Calculations on KSH (P21/m) with r²SCAN yield a volume of 23.1 Å³/atom. Calculations on Ir8PdPt (P4/m, No. 83) with r²SCAN+SOC yield a volume of 14.4 Å³/atom. Calculations on ZnCd5Te6 (P31m, No. 157) with AM05 yield a volume of 33.8 Å³/atom. With r²SCAN, we obtain for ZnNbF6 (Pnma) a volume of 11.6 Å³/atom. Calculations on ytterbium(III) phosphide (Fm-3m, No. 225) with HSE06+D3 yield a volume of 20.5 Å³/atom. When it is measured, the volume is 21.39 Å³/atom (diffraction). Calculations on Ba3Lu4O9 (R32, No. 155) with r²SCAN0 yield a volume of 16.1 Å³/atom. In experiments on Ba3Lu4O9 (R3), the volume is 16.24 Å³/atom (diffraction). Calculations on MoCoRh2 (Cmcm) with r²SCAN yield a volume of 13.4 Å³/atom. Calculations on KPb2UBr8 (P2/m, No. 10) with r²SCAN+U yield a volume of 38.3 Å³/atom. With HSE06, we obtain for Cu10InSn (C2/m, No. 12) a volume of 13.6 Å³/atom. Calculations on WAlO4 (Cmmm, No. 65) with r²SCAN yield a volume of 9.9 Å³/atom. In experiments on WAlO4 (C2/m), the volume is 9.78 Å³/atom (diffraction). Calculations on Mo15N16 (Cm, No. 8) with r²SCAN yield a volume of 10.2 Å³/atom. Calculations on AuCu3-type LaPb3 with PET-OMAD-S (machine-learned potential) yield a volume of 29.5 Å³/atom. In experiments on it, the volume is 29.52 Å³/atom (diffraction). With GGA-PBEsol, we obtain for CrW2CN2 (C2) (at 5 GPa) a volume of 9.4 Å³/atom. With r²SCAN, we obtain for LaNiAgP2 (P4/nmm, No. 129) a volume of 17.5 Å³/atom. With PBEsol+SOC, we obtain for CaCuTeF (P4/nmm) a volume of 18.2 Å³/atom. With r²SCAN, we obtain for Sc3NiGe2 (Pnma, No. 62) a volume of 18.6 Å³/atom.